First-principles data

SrCaAgIn (No. 216) by DFT (r2SCAN) => computed Eg 0.00 eV
Ca2CeS4 (No. 55) by DFT (r2SCAN) => computed Eg 1.30 eV
Ta3PtGe2C (Fd-3m) by DFT (r2SCAN) => computed Eg 0.00 eV
YScSb (I4/mmm) by r2SCAN+rVV10 => computed Eg 0.00 eV
Hf2AlN (C2/m) by rev-vdW-DF2 => computed Eg 0.00 eV
Mo2Si3C5 (No. 160) by HSE12 => computed Eg 0.00 eV
HgGaAlSe3Te (No. 1) by hybrid DFT (HSE06) => computed Eg 2.01 eV
Ti2MnB6 (No. 166) by hybrid DFT (HSE06) => computed Eg 0.00 eV
C18H4Cl4N4S4 (No. 2), under 2 GPa by r2SCAN+D3(BJ) (remark: doubtful: the cell isn't fully relaxed) => computed Eg 1.17 eV
NaLiBe2As2 (P-3m1) by B3PW91 => computed Eg 2.52 eV
orthorhombic palladium disulfide, start: HSE06 by GW (G0W0@HSE06) => computed Eg 1.13 eV; vs measured: band gap = 0.7 eV
AcCoIO6 (No. 149) by hybrid DFT (HSE06) => computed Eg 2.98 eV
(NH4)4HgBr6 (P4/mnc) by hybrid DFT (HSE06) => computed Eg 3.23 eV
ordered YSn0.5Si0.5 (No. 11) by DFT (r2SCAN) => computed Eg 0.00 eV
Ca3BPO3 (No. 194) by PBEsol+D3(BJ) => computed Eg 2.55 eV
MgRu2O8 (No. 1) by hybrid DFT (HSE06) => computed Eg 0.59 eV
In2Mo3O12 (Pbcn) by PBE0 => computed Eg 6.40 eV
Na4FeI6F (F-43m) by hybrid DFT (HSE06) => computed Eg 1.79 eV
RbNaAsH (No. 156) by hybrid DFT (HSE06) => computed Eg 1.52 eV
NiTaO4 (No. 13) by r2SCAN+U => computed Eg 0.21 eV
Li2BeNb2O5 (No. 160) by hybrid DFT (HSE06) => computed Eg 2.59 eV
ordered RuCo4In2.5Ga0.5 (No. 139) by PBEsol+DMFT => computed Eg 0.00 eV
ordered Hg0.5Cd0.5S (No. 115) by hybrid DFT (HSE06) => computed Eg 1.23 eV
NaGaSn2Br6 (R3) by hybrid DFT (HSE06) => computed Eg 3.04 eV